First-principles data

Tl3TmY2Te6 (thallium thulium yttrium telluride) (C2/m) by r²SCAN+rVV10 → Tm–Te nearest-neighbor distance 3.05 Å, Y–Te nearest-neighbor distance 3.08 Å, Tl–Te nearest-neighbor distance 3.42 Å
C8H5N4NaO4 (P-1) by HSE → calculated E_g (direct) 2.45 eV, calculated energy gap including spin-orbit interaction 2.43 eV
MgTa2Ir3Sb3 (magnesium tantalum iridium antimonide) (Cc), C_Sb center, site 4a: 0.25 0.25 0.26 by HSE → acceptor ionization energy (0/−1) 0.64 eV, trap depth E_c − E_t (0/−1) 0.89 eV
barium chromate(V) (Cc) by r²SCAN+U → energy above the convex hull 0.0 meV per atom, ρ 5.24 g/cc [experiment: Ba3Cr2O8 (hexagonal, R-3m): density 5.25 g/cm³ (298 K)]
Ca2RhPt2 intermetallic (Immm) by r²SCAN → ε_2^inter(0.5 eV) 45, ε_2^inter(0.75 eV) 36, ε_2^inter(1 eV) 27, ε_2^inter(1.25 eV) 16, ε_2^inter(1.5 eV) 15, ε_2^inter(2 eV) 14
θ-alumina, Hf_Al–F_O pair by HSE → pairing energy for (F_O–Hf_Al) (q = +2) from F_O (q = +1) + Hf_Al (q = +1) (energy released on pairing) -0.88 eV, pairing energy for (F_O–Hf_Al) (q = 0) from F_O (q = +1) + Hf_Al (q = -1) (energy released on pairing) 0.92 eV, pairing energy for (F_O–Hf_Al) (q = -1) from F_O (q = 0) + Hf_Al (q = -1) (energy released on pairing) 1.92 eV, pairing energy for (F_O–Hf_Al) (q = -2) from F_O (q = -1) + Hf_Al (q = -1) (energy released on pairing) 1.67 eV
K3Cu2PuCl9 (potassium copper plutonium chloride) (C2/m) by HSE → calculated energy gap 0.00 eV
Ac6UO12 (actinium uranium oxide) (R-3) by r²SCAN shifted to the HSE06 gap → n_∞ 1.95, high-frequency dielectric constant 3.80, refractive index at 589 nm 1.99, optical anisotropy Δn in the long-wavelength limit 0.033, birefringence Δn at 589 nm 0.035, Abbe number 37
ThBi2 (P4/nmm) by r²SCAN+rVV10 → cell volume per atom 31.7 Å³/atom [experiment: volume 31.27 Å³/atom (diffraction)]
P4SiSe8 (F-43m) by r²SCAN → ρ 4.218 g/cc, nearest-neighbor distance averaged over all atoms 2.383 Å, a 10.73 Å, mean P-site bond distance (CN = 9) 2.900 Å
ordered Ti3In0.5Ga0.5 (P-6m2) by r²SCAN → ε_2^inter(0.5 eV) 85, ε_2^inter(0.75 eV) 63, ε_2^inter(1 eV) 48, ε_2^inter(1.25 eV) 32, ε_2^inter(1.5 eV) 21, ε_2^inter(2 eV) 23
Sc3RuC4/diamond (110) Schottky junction by r²SCAN → interfacial energy γ 2.83 J/m^2